Calculated properties

r2SCAN with spin–orbit coupling run on K2NiF4-type calcium orthosilicate, CB electrons finished: highest power factor over relaxation time (300 K) = 3.3 ×10¹⁰ W/(m K² s), highest power factor over relaxation time (600 K) = 9.1 ×10¹⁰ W/(m K² s), highest power factor over relaxation time (900 K) = 16 ×10¹⁰ W/(m K² s)
DFT (r2SCAN) run on ScMg3S4 (space group Cmmm) finished: calculated band gap = 0.0 eV
r2SCAN+rVV10 run on ZrAg2Fr2Se4 (space group C222), temp. 300 K finished: lattice thermal conductivity (a) = 0.75 W/(m K), lattice thermal conductivity (b) = 0.55 W/(m K), lattice thermal conductivity (c) = 0.80 W/(m K)
Boltzmann equation in r2SCAN run on AlZnBS4 (space group I-4) finished: share of the lattice thermal conductivity that is tunnelling between modes at 300 K by the Boltzmann equation in r2SCAN = 0.63 %, ratio of the best direction's lattice thermal conductivity to the worst's at 300 K by the Boltzmann equation in r2SCAN = 1.23, lattice thermal conductivity in its worst direction at 300 K by the Boltzmann equation in r2SCAN = 13.29 W/(m K), mean width of the phonons, as a share of their frequency, at 300 K by the Boltzmann equation in r2SCAN = 1.03 %, mean lattice thermal conductivity at 300 K by the Boltzmann equation in r2SCAN = 14.32 W/(m K), mean lattice thermal conductivity in r2SCAN at 300 K in grains of 20 nm = 2.5 W/(m K)
r2SCAN+rVV10 run on ZrTe2Br5 (space group C2/m) finished: calculated band gap = 1.1 eV
DFT (LDA) run on AlCdMg6 (space group P4/mmm) finished: density of states within about 0.2 eV of the Fermi level = 0.395 states/eV per atom
DFT (r2SCAN) run on PmCe3Na4S8 (space group R-3m) finished: mean electron mass = 2.00 electron masses
DFT (r2SCAN) run on Ga3Ta4Y2N3 (space group C2/c) finished: resistivity times mean free path along worst axis = 37.0 ×10⁻¹⁶ Ω m²
PET-MAD-S 1.6 (machine-learned potential) run on ScAg4 (space group I4/m) finished: volume = 18 Å³ per atom [experiment: volume 17.58 Å³/atom (diffraction)]
DFT (r2SCAN) run on ZnCaSi3O8 (space group P-1), V_O⁰, 2i site at (0.27, 0.84, 0.35), O-rich conditions finished: defect formation energy = 5.1 eV
r2SCAN+rVV10 run on LaSr3Ba2Te6 (space group C2/m) finished: energy of formation = -2.0 eV per atom
DFT (r2SCAN) run on ZnRhNiNb (space group I-4m2) finished: volume = 14 Å³ per atom
DFT (r2SCAN) run on Ta4BaO6 (space group P4/mmm), (101) facet, TaO2 termination above TaO2 and BaTa and, on the other side, TaO2 termination above BaTa finished: mean surface energy = 1.94 J/m², mean tensile surface stress averaged over directions = 1.5 N/m
DFT (r2SCAN) run on Bi2Pd4Sr (space group P42/mnm) finished: interband ε2 (0.5 eV) = 64, interband ε2 (0.75 eV) = 59, interband ε2 (1 eV) = 40, interband ε2 (1.25 eV) = 28, interband ε2 (1.5 eV) = 27, interband ε2 (2 eV) = 15
DFT (r2SCAN) run on LaAcO2 (space group R-3m) finished: mean surface energy of the equilibrium shape = 0.81 J/m², share of the equilibrium shape on its main form of face = 31 %, flatness of the equilibrium shape = 1.06, elongation of the equilibrium shape = 1, sphericity of the equilibrium shape = 0.95, formation energy of a 5 nm particle = -2.800 eV per atom
HSE06 with spin–orbit coupling run on WBa2O3F4 (space group Cc), CB electrons finished: Seebeck coefficient at 900 K (doping 1e+18 per cm³) = -770 μV/K, Seebeck coefficient at 900 K (doping 1e+19 per cm³) = -572 μV/K, Seebeck coefficient at 900 K (doping 1e+20 per cm³) = -373 μV/K, Seebeck coefficient at 900 K (doping 1e+21 per cm³) = -169 μV/K
r2SCAN+rVV10 run on barium lithium orthosilicate (space group I-42m) (remark: doubtful) finished: hole mass (harmonic mean over directions) = 1.221 m_e
hybrid DFT (HSE06) run on SnGaSrH (space group P3m1) finished: calculated band gap = 0.9 eV
DFT (r2SCAN) run on SnY6P3S2 (space group C2/m) finished: interband ε2 (3 eV) = 8.7, interband ε2 (5 eV) = 7.4
DFT (r2SCAN) run on LaBaON (space group Pca21) finished: powder d = 11.9 pm/V, largest d with pump and harmonic polarised alike = 18.0 pm/V, Miller ratio = 0.195 pm/V
DFT (r2SCAN) run on Ga3SiCN3 (space group Pm) finished: electron Frohlich coupling = 0.483, electron polaron binding = 46 meV, electron polaron mass = 0.28 m_e, hole Frohlich coupling = 0.960, hole polaron binding = 93 meV, hole polaron mass = 1.1 m_e
DFT (r2SCAN) run on AlNb4C3 MAX phase finished: highest phonon frequency = 666 cm-1, mean phonon frequency = 358 cm-1, Debye temperature of the mean phonon frequency = 687 K, widest phonon gap = 167 cm-1, zero point energy = 66.6 meV/atom, isochoric specific heat at 298 K = 0.351 J/(g K)
DFT (r2SCAN) run on AlZnPtNi (space group P4mm) finished: electrons per atom (filled shells, Ni 3d) = 9.0, band centre from the Fermi level (filled shells, Ni 3d) = -2.14 eV, electrons per atom (filled shells, Pt 5d) = 9.2, band centre from the Fermi level (filled shells, Pt 5d) = -4.20 eV, electrons per atom (filled shells, Zn 3d) = 10, band centre from the Fermi level (filled shells, Zn 3d) = -7.65 eV
HSE06 with spin–orbit coupling run on InAs/In0.0625Al0.9375Sb on GaSb(001) finished: electron barrier from the first layer into the second = 1.393 eV, hole barrier from the first layer into the second = -0.254 eV, calculated first layer's gap = 0.263 eV, calculated second layer's gap = 1.402 eV